First-principles data

| Crystal | Symmetry | Case | experiment | Method | Result |
|---|---|---|---|---|---|
| AlCuTi2 | P3m1, trigonal | - | - | r²SCAN | a-axis lattice constant 2.857 angstrom; unit-cell edge length c 8.730 angstrom; ρ 5.013 g/cm^3; average nearest-neighbor distance ⟨dNN⟩ 2.668 angstrom |
| LiF | - | +1% biaxial strain parallel to (111) | unstrained LiF (rock-salt, Fm-3m): a = 4.03 Å, density 2.6 g/cm³ | GGA-PBEsol | a-axis lattice constant 4.024 angstrom; ρ 2.644 g/cm^3; average nearest-neighbor distance ⟨dNN⟩ 2.012 angstrom; min. F–1NN distance 2.012 angstrom; maximum first-shell F–neighbour separation r_max 2.012 angstrom; lattice strain perpendicular to the (111) planes -0.426 % |
| Al5Cd2 | I4/mmm, tetragonal | Ga(Cd) defect, site fraction 1/10 | - | GGA-PBEsol | a-axis lattice constant 2.919 angstrom; unit-cell edge length c 29.23 angstrom; ⟨dNN⟩ (dopant site, 12-fold coordination) 2.948 angstrom; relative change in volume per atom -0.783 % |
| NiSBr | Pmmn | - | - | rev-vdW-DF2 | a-axis lattice constant 3.368 angstrom; b 4.726 angstrom; unit-cell edge length c 7.494 angstrom; ρ 4.750 g/cm^3; average nearest-neighbor distance ⟨dNN⟩ 2.293 angstrom; average layer-to-layer distance 7.495 angstrom |
| C15 Pd2Ca | Fd-3m, cubic | - | a = 7.665 Å (powder) | GGA-PBEsol | a-axis lattice constant 7.607 angstrom; ρ 7.632 g/cm^3; average nearest-neighbor distance ⟨dNN⟩ 2.844 angstrom |
| KAsF6 | R-3m, rhombohedral | - | a = 7.352, c = 7.235 Å (diffraction) | GGA-PBEsol | a-axis lattice constant 7.453 angstrom; unit-cell edge length c 7.204 angstrom; ρ 3.277 g/cm^3; average nearest-neighbor distance ⟨dNN⟩ 1.901 angstrom |
| anti-CdCl2-type Cs2O | - | pressure: 1.5 GPa | Cs2O (C19 (CdCl2 type), R-3m) at ambient pressure: a = 4.28 Å; Cs2O (R-3m) at ambient pressure: density 4.68 g/cm³ | GGA-PBEsol | a-axis lattice constant 4.035 angstrom; unit-cell edge length c 18.96 angstrom; ρ 5.252 g/cm^3; average nearest-neighbor distance ⟨dNN⟩ 2.780 angstrom; min. Cs–1NN distance 2.780 angstrom; maximum first-shell Cs–neighbour separation r_max 2.780 angstrom |
| Sn2K2O3 | I213, cubic | - | - | GGA-PBEsol | a-axis lattice constant 8.317 angstrom |
| ZnMgSSe | P3m1, trigonal | pressure: 6 GPa | - | GGA-PBEsol | a-axis lattice constant 3.852 angstrom; unit-cell edge length c 6.428 angstrom; ρ 4.034 g/cm^3; average nearest-neighbor distance ⟨dNN⟩ 2.350 angstrom; min. Se–1NN distance 2.380 angstrom; maximum first-shell Se–neighbour separation r_max 2.441 angstrom |
| C11b PdTi2 | - | -0.75% biaxial strain parallel to (001) | unstrained PdTi2 (C11b, I4/mmm): a = 3.09, c = 10.04 Å | GGA-PBEsol | a-axis lattice constant 3.064 angstrom; unit-cell edge length c 9.889 angstrom; ρ 7.230 g/cm^3; average nearest-neighbor distance ⟨dNN⟩ 2.708 angstrom; min. Pd–1NN distance 2.708 angstrom; maximum first-shell Pd–neighbour separation r_max 2.708 angstrom |
| ZnMgO2 | R3m, rhombohedral | uniaxially strained by +0.75% along [11-20] | - | GGA-PBEsol | a-axis lattice constant 3.227 angstrom; unit-cell edge length c 15.67 angstrom; ρ 4.265 g/cm^3; average nearest-neighbor distance ⟨dNN⟩ 1.968 angstrom; min. Zn–1NN distance 1.968 angstrom; maximum first-shell Zn–neighbour separation r_max 1.985 angstrom |
| Cu3Au-type Cu3Pt | - | - | a = 3.682 Å (ordered Cu3Au type) | GGA-PBEsol | a-axis lattice constant 3.669 angstrom; ρ 12.96 g/cm^3; average nearest-neighbor distance ⟨dNN⟩ 2.595 angstrom; min. Pt–1NN distance 2.595 angstrom; maximum first-shell Pt–neighbour separation r_max 2.595 angstrom |